Computed values

[PBEsol with spin–orbit coupling] Sc₃As₂Te (No. 194): phonon energy below which half of the resistivity at 77 K lies = 18 meV
[r2SCAN+rVV10 shifted to the HSE06 gap] CeTbAgS4 (Imma) (remark: 4f levels left out): calculated onset above band gap = 0.19 eV, onset of direct absorption at 10 per μm = 2.35 eV, direct absorption at 589 nm = 0.40 per μm, efficiency of an ideal solar cell 0.5 μm thick by direct absorption = 18.0 %
[r²SCAN] zinc-blende BP (F-43m), Cu substituting for B, 12.5% Cu: calculated gap between filled and empty levels = 0.000 eV
[r²SCAN] Ca4Al6O13 (I-43m): mean static permittivity = 6.3, mean polar phonon = 62 meV, mean phonon = 54 meV
[r²SCAN] Er4Rh7Sb6 (Im-3m): highest phonon frequency = 231 cm-1, mean phonon frequency = 130 cm-1, Debye temperature of the mean phonon frequency = 250 K, widest phonon gap = 0 cm-1, zero point energy = 24.2 meV/atom, isochoric specific heat at 298 K = 0.193 J/(g K)
[r2SCAN+rVV10] Ca5MgSe6 (C2/m), at 600 K: lattice thermal conductivity within one 100 nm grain (a) = 2.5 W/(m K), lattice thermal conductivity within one 100 nm grain (b) = 2.2 W/(m K), lattice thermal conductivity within one 100 nm grain (c) = 2.4 W/(m K)
[r²SCAN] Tm₂Fe₂Si₂C (No. 12) (remark: With all its spins parallel, the crystal lies 23 meV per spin above this order in r2SCAN, which is far less than in the model. So its spins don't follow the model, and none of these values can be relied on): mean spins with what they induce (Fe) = 1.21 μB
[rMS-RPBEl] CaLuZn (No. 107), fixed CaLaZn cell: density of states within about 0.2 eV of the Fermi level = 0.862 states/eV per atom, mean Fermi velocity = 3.534 10⁵ m/s
[GFN1-xTB (tight binding)] white tin (Sn), uniaxial [110] strain of +1.5%: volume = 22.3 Å³ per atom; vs expt.: unstrained Sn (I41/amd): volume = 27.06 Å³/atom (298 K, diffraction)
[r2SCAN+rVV10 with HSE06 band edges] Pnma SrV2O6(100) on C2/m AlNbO4(001): valence offset (film less substrate) = -2.24 eV, conduction offset (film less substrate) = -3.15 eV
[HSE06] hexagonal elpasolite Cs₂NaGaF₆: calculated band gap = 8.75 eV
[r²SCAN] Th2Au3Zn (Imm2): width of hyperbolic range = 0.00 eV, mean interband ε2 from 800 to 2500 nm = 41
[PBEsol] HfSn3O8 (P2/m): lowest optical phonon at the zone centre (negative if imaginary) = 89.03 cm⁻¹, mean lattice thermal conductivity at 300 K = 24.24 W/(m K), mean lattice thermal conductivity at 300 K with a single isotope of each element = 24.89 W/(m K)
[r²SCAN] LaAg7Ga5 (Imm2): electrons per atom (filled shells, Ga 4s) = 1.2, band centre from the Fermi level (filled shells, Ga 4s) = -6.85 eV, electrons per atom (filled shells, Ga 4p) = 2.4, band centre from the Fermi level (filled shells, Ga 4p) = -3.77 eV
[r²SCAN] Ba3GdRu2O9 (P63/mmc): largest spin moment within a sphere = 6.81 μB, best other order less best altermagnet = -3.5 meV per magnetic atom
[MACE-MPA-0 (machine-learned potential)] Hf₄Se (No. 122): lowest optical phonon at the zone centre (negative if imaginary) = 53.08 cm⁻¹